Calculated properties

Li₂Ni₂TeO₆ in #8 / r²SCAN+U / ρ 4.86 g/cm3 / formation energy ΔE_cp relative to the most competing phases 30 meV atom⁻¹
NiCr₂S₄ in #12 / r²SCAN+rVV10 / mean atomic volume 16.1 A^3/atom
Cr2Ta4O13 in C2/m / PBE / mean atomic volume 15.5 A^3/atom
Zn-doped GaSb (10^20.53 cm⁻³) grown at 700 °C with an anion share of 0.5 / r²SCAN (remark: in holes, at the solubility limit) / log₁₀(doping limit/cm⁻³) 20.72
BaPdS₂ in #63 / optB86b-vdW / ρ 5.09 g/cm3 / formation energy ΔE_cp relative to the most competing phases 8 meV atom⁻¹
KPbLuF₆ in #159 / PBE / magnetic moment per atom 0.00 Bohr magnetons per atom
calcium selenate (CaSeO₄) in #88 / PBEsol / ρ 4.107 g/cm3 / average nearest-neighbor distance 1.794 Å / length of lattice vector a 5.054 Å / lattice constant c 11.59 Å / average Se-site bond length (4 nearest neighbors) 1.668 Å [observed: density 3.93 g/cm³ (tetragonal), a = 5.048, c = 11.664 Å (synchrotron X-ray powder diffraction)]
Ag₂IrO₂(AsO₄) in #12 / r2SCAN / formation enthalpy -0.75 eV atom⁻¹
magnesium nitride chloride (Mg₂NCl) in #166 / PBE / formation enthalpy -1.15 eV atom⁻¹
TiSiC₂ in #115 / LDA / G_H 62.12 GPa / Young's modulus (Voigt–Reuss–Hill average) 169.0 GPa / c11 381.0 GPa / c12 71.92 GPa / c13 146.2 GPa
barium hexafluorozirconate (BaZrF₆) in #67 / HSE06 / calculated E_g 8.64 eV
MnO in P42/mnm / r2SCAN / ρ 4.36 g/cm3 / formation energy ΔE_cp relative to the most competing phases 34 meV atom⁻¹ / E_coh per atom 4.90 eV atom⁻¹ [observed: MnO (manganosite, cubic, Fm-3m): density 5.364 g/cm³ (specific gravity); MnO (rock-salt, Fm-3m): cohesive energy 4.75 eV per atom]